Simulation summary

Within r2SCAN+U, rhombohedral BiFe(BO$_{3}$)$_{2}$ (space group R$\bar{3}$) is found to have a high-frequency edge of the phonon DOS of 1336 1/cm, a highest LO phonon frequency at Γ of 1329 1/cm, a phonon band center of 498 1/cm, a Debye temperature from the first moment of the phonon density of states of 955 K, a largest phonon band gap of 262 1/cm and a vibrational zero-point energy of 92.6 meV per atom.
Within DFT-r2SCAN, orthorhombic BaNi$_{2}$P$_{4}$ (space group Immm) is found to have a high-frequency edge of the phonon DOS of 457 1/cm, a phonon band center of 240 1/cm, a Debye temperature from the first moment of the phonon density of states of 460 K, a largest phonon band gap of 11 1/cm, a vibrational zero-point energy of 44.6 meV per atom and a specific heat at constant volume at 298 K of 0.406 J g⁻¹ K⁻¹.
triclinic CuFeP$_{2}$O$_{7}$ (space group P1) was studied in r2SCAN+U (remark: may be too low, without LO-TO splitting), where its high-frequency edge of the phonon DOS equals 1145 1/cm.
Within r2SCAN+U, orthorhombic NaMnVO$_{4}$ (space group Pnma) is found to have a high-frequency edge of the phonon DOS of 920 1/cm, a highest LO phonon frequency at Γ of 920 1/cm, a phonon band center of 348 1/cm, a Debye temperature from the first moment of the phonon density of states of 668 K, a largest phonon band gap of 273 1/cm and a vibrational zero-point energy of 64.8 meV per atom.
α-osmium tetraphosphide was studied in DFT-r2SCAN, where its high-frequency edge of the phonon DOS equals 534 1/cm, its phonon band center equals 327 1/cm, its Debye temperature from the first moment of the phonon density of states equals 628 K, its largest phonon band gap equals 23 1/cm, its vibrational zero-point energy equals 60.9 meV per atom and its specific heat at constant volume at 298 K equals 0.318 J g⁻¹ K⁻¹.
Ga5P3Se2S (space group Pmm2) was studied in DFT-r2SCAN, where its high-frequency edge of the phonon DOS equals 420 1/cm, its highest LO phonon frequency at Γ equals 420 1/cm, its phonon band center equals 219 1/cm, its Debye temperature from the first moment of the phonon density of states equals 420 K, its largest phonon band gap equals 71 1/cm and its vibrational zero-point energy equals 40.7 meV per atom.
cubic V$_{3}$Te (space group Pm$\bar{3}$n) was studied in DFT-r2SCAN, where its high-frequency edge of the phonon DOS equals 300 1/cm, its phonon band center equals 220 1/cm, its Debye temperature from the first moment of the phonon density of states equals 422 K, its largest phonon band gap equals 17 1/cm, its vibrational zero-point energy equals 40.9 meV per atom and its specific heat at constant volume at 298 K equals 0.322 J g⁻¹ K⁻¹.
monoclinic iridium diphosphide (IrP$_{2}$) (space group P2$_{1}$/c) was studied in DFT-r2SCAN, where its high-frequency edge of the phonon DOS equals 526 1/cm, its phonon band center equals 308 1/cm, its Debye temperature from the first moment of the phonon density of states equals 591 K, its largest phonon band gap equals 45 1/cm, its vibrational zero-point energy equals 57.3 meV per atom and its specific heat at constant volume at 298 K equals 0.241 J g⁻¹ K⁻¹.
Within DFT-r2SCAN, cubic CuFeCr$_{4}$S$_{8}$ (space group F$\bar{4}$3m) (remark: may be too low, without LO-TO splitting) is found to have a high-frequency edge of the phonon DOS of 386 1/cm.
Within r2SCAN+U, pyrochlore Tm$_{2}$V$_{2}$O$_{7}$ is found to have a high-frequency edge of the phonon DOS of 788 1/cm, a phonon band center of 337 1/cm, a Debye temperature from the first moment of the phonon density of states of 646 K, a largest phonon band gap of 62 1/cm, a vibrational zero-point energy of 62.6 meV per atom and a specific heat at constant volume at 298 K of 0.389 J g⁻¹ K⁻¹.
Within DFT-r2SCAN, tetragonal TiCr$_{5}$Ga$_{2}$ (space group P$\bar{4}$m2) is found to have a high-frequency edge of the phonon DOS of 295 1/cm, a phonon band center of 190 1/cm, a Debye temperature from the first moment of the phonon density of states of 365 K, a largest phonon band gap of 0 1/cm, a vibrational zero-point energy of 35.3 meV per atom and a specific heat at constant volume at 298 K of 0.414 J g⁻¹ K⁻¹.
hexagonal ScMnGe (space group P$\bar{6}$2m) was studied in DFT-r2SCAN, where its high-frequency edge of the phonon DOS equals 280 1/cm, its phonon band center equals 182 1/cm, its Debye temperature from the first moment of the phonon density of states equals 349 K, its largest phonon band gap equals 0 1/cm, its vibrational zero-point energy equals 33.8 meV per atom and its specific heat at constant volume at 298 K equals 0.405 J g⁻¹ K⁻¹.
Within r2SCAN+rVV10, orthorhombic RbAgSe$_{4}$ (space group P2$_{1}$2$_{1}$2$_{1}$) is found to have a high-frequency edge of the phonon DOS of 253 1/cm, a highest LO phonon frequency at Γ of 250 1/cm, a phonon band center of 113 1/cm, a Debye temperature from the first moment of the phonon density of states of 217 K, a largest phonon band gap of 52 1/cm and a vibrational zero-point energy of 21.0 meV per atom.
orthorhombic CaCo$_{2}$Ga$_{3}$ (space group Cmcm) was studied in DFT-r2SCAN, where its high-frequency edge of the phonon DOS equals 300 1/cm, its phonon band center equals 170 1/cm, its Debye temperature from the first moment of the phonon density of states equals 326 K, its largest phonon band gap equals 0 1/cm, its vibrational zero-point energy equals 31.6 meV per atom and its specific heat at constant volume at 298 K equals 0.383 J g⁻¹ K⁻¹.
hexagonal ScPdGe (space group P$\bar{6}$2m) was studied in DFT-r2SCAN, where its high-frequency edge of the phonon DOS equals 261 1/cm, its phonon band center equals 162 1/cm, its Debye temperature from the first moment of the phonon density of states equals 311 K, its largest phonon band gap equals 0 1/cm, its vibrational zero-point energy equals 30.2 meV per atom and its specific heat at constant volume at 298 K equals 0.315 J g⁻¹ K⁻¹.
rhombohedral Hf$_{2}$ZrC$_{2}$ (space group R$\bar{3}$m) was studied in DFT-r2SCAN, where its high-frequency edge of the phonon DOS equals 636 1/cm, its phonon band center equals 319 1/cm, its Debye temperature from the first moment of the phonon density of states equals 612 K, its largest phonon band gap equals 183 1/cm, its vibrational zero-point energy equals 59.3 meV per atom and its specific heat at constant volume at 298 K equals 0.210 J g⁻¹ K⁻¹.
Within DFT-r2SCAN, monoclinic CdAl$_{4}$O$_{7}$ (space group C2/c) is found to have a high-frequency edge of the phonon DOS of 989 1/cm, a highest LO phonon frequency at Γ of 989 1/cm, a phonon band center of 459 1/cm, a Debye temperature from the first moment of the phonon density of states of 880 K, a largest phonon band gap of 0 1/cm and a vibrational zero-point energy of 85.3 meV per atom.
orthorhombic KHoMo$_{2}$O$_{8}$ (space group Pbcn) was studied in DFT-r2SCAN, where its high-frequency edge of the phonon DOS equals 971 1/cm, its phonon band center equals 364 1/cm, its Debye temperature from the first moment of the phonon density of states equals 698 K, its largest phonon band gap equals 230 1/cm, its vibrational zero-point energy equals 67.7 meV per atom and its specific heat at constant volume at 298 K equals 0.432 J g⁻¹ K⁻¹.
orthorhombic SrAl$_{2}$Se$_{4}$ (space group Cccm) was studied in r2SCAN+rVV10, where its high-frequency edge of the phonon DOS equals 448 1/cm, its phonon band center equals 186 1/cm, its Debye temperature from the first moment of the phonon density of states equals 356 K, its largest phonon band gap equals 80 1/cm, its vibrational zero-point energy equals 34.5 meV per atom and its specific heat at constant volume at 298 K equals 0.350 J g⁻¹ K⁻¹.
cubic Co$_{4}$SnSe$_{8}$ (space group F$\bar{4}$3m) was studied in DFT-r2SCAN, where its high-frequency edge of the phonon DOS equals 293 1/cm, its phonon band center equals 184 1/cm, its Debye temperature from the first moment of the phonon density of states equals 353 K, its largest phonon band gap equals 12 1/cm, its vibrational zero-point energy equals 34.3 meV per atom and its specific heat at constant volume at 298 K equals 0.305 J g⁻¹ K⁻¹.
Within DFT-r2SCAN, orthorhombic NiSi$_{2}$P$_{3}$ (space group Imm2) is found to have a high-frequency edge of the phonon DOS of 517 1/cm, a phonon band center of 311 1/cm, a Debye temperature from the first moment of the phonon density of states of 597 K, a largest phonon band gap of 48 1/cm, a vibrational zero-point energy of 57.8 meV per atom and a specific heat at constant volume at 298 K of 0.586 J g⁻¹ K⁻¹.
rhombohedral NpAm$_{6}$O$_{12}$ (space group R$\bar{3}$) was studied in DFT-r2SCAN (remark: may be too low, without LO-TO splitting), where its high-frequency edge of the phonon DOS equals 534 1/cm.
monoclinic Ca$_{2}$Ag$_{3}$TaO$_{6}$ (space group C2/m) was studied in DFT-r2SCAN, where its high-frequency edge of the phonon DOS equals 761 1/cm, its phonon band center equals 295 1/cm, its Debye temperature from the first moment of the phonon density of states equals 565 K, its largest phonon band gap equals 50 1/cm, its vibrational zero-point energy equals 54.8 meV per atom and its specific heat at constant volume at 298 K equals 0.359 J g⁻¹ K⁻¹.
Within DFT-r2SCAN, ferroelectric sodium nitrite is found to have a high-frequency edge of the phonon DOS of 1385 1/cm, a highest LO phonon frequency at Γ of 1385 1/cm, a phonon band center of 417 1/cm, a Debye temperature from the first moment of the phonon density of states of 799 K, a largest phonon band gap of 543 1/cm and a vibrational zero-point energy of 77.5 meV per atom. Experimentally, it has a Debye temperature of 302 K (single crystal, calorimetric, specific heat below about 4 K).
InSiO3 (space group P-31m) was studied in DFT-r2SCAN, where its high-frequency edge of the phonon DOS equals 921 1/cm, its highest LO phonon frequency at Γ equals 921 1/cm, its phonon band center equals 462 1/cm, its Debye temperature from the first moment of the phonon density of states equals 886 K, its largest phonon band gap equals 6 1/cm and its vibrational zero-point energy equals 85.9 meV per atom.
Within DFT-r2SCAN, tetragonal InAlMoO$_{6}$ (space group P4$_{2}$nm) is found to have a high-frequency edge of the phonon DOS of 847 1/cm, a phonon band center of 402 1/cm, a Debye temperature from the first moment of the phonon density of states of 772 K, a largest phonon band gap of 0 1/cm, a vibrational zero-point energy of 74.9 meV per atom and a specific heat at constant volume at 298 K of 0.487 J g⁻¹ K⁻¹.
Ba2LaCu2VO8 (space group P4/mmm) was studied in DFT-r2SCAN (remark: has imaginary modes; may be too low, without LO-TO splitting), where its high-frequency edge of the phonon DOS equals 735 1/cm.
Within DFT-r2SCAN, cubic Sr$_{6}$HfO$_{8}$ (space group Fm$\bar{3}$m) is found to have a high-frequency edge of the phonon DOS of 581 1/cm, a phonon band center of 256 1/cm, a Debye temperature from the first moment of the phonon density of states of 492 K, a largest phonon band gap of 65 1/cm, a vibrational zero-point energy of 47.7 meV per atom and a specific heat at constant volume at 298 K of 0.388 J g⁻¹ K⁻¹.
Ba5Re3O15Cl (space group P63cm) was studied in DFT-r2SCAN, where its high-frequency edge of the phonon DOS equals 942 1/cm, its highest LO phonon frequency at Γ equals 942 1/cm, its phonon band center equals 325 1/cm, its Debye temperature from the first moment of the phonon density of states equals 623 K, its largest phonon band gap equals 121 1/cm and its vibrational zero-point energy equals 60.4 meV per atom.
anatase titanium dioxide was studied in DFT-r2SCAN, where its high-frequency edge of the phonon DOS equals 865 1/cm, its highest LO phonon frequency at Γ equals 860 1/cm, its phonon band center equals 388 1/cm, its Debye temperature from the first moment of the phonon density of states equals 745 K, its largest phonon band gap equals 0 1/cm and its vibrational zero-point energy equals 72.2 meV per atom. As measured, TiO2 (rutile, P42/mnm) has a Debye temperature of 784.4 K (298 K, from elastic constants, Hill average of single-crystal elastic constants, ultrasonic pulse).
orthorhombic NbNiSi (space group Pnma) was studied in DFT-r2SCAN, where its high-frequency edge of the phonon DOS equals 427 1/cm, its phonon band center equals 250 1/cm, its Debye temperature from the first moment of the phonon density of states equals 480 K, its largest phonon band gap equals 104 1/cm, its vibrational zero-point energy equals 46.5 meV per atom and its specific heat at constant volume at 298 K equals 0.364 J g⁻¹ K⁻¹.
Sr3Y(BO3)3 (space group R-3) was studied in DFT-r2SCAN, where its high-frequency edge of the phonon DOS equals 1355 1/cm, its highest LO phonon frequency at Γ equals 1355 1/cm, its phonon band center equals 462 1/cm, its Debye temperature from the first moment of the phonon density of states equals 886 K, its largest phonon band gap equals 250 1/cm and its vibrational zero-point energy equals 85.9 meV per atom.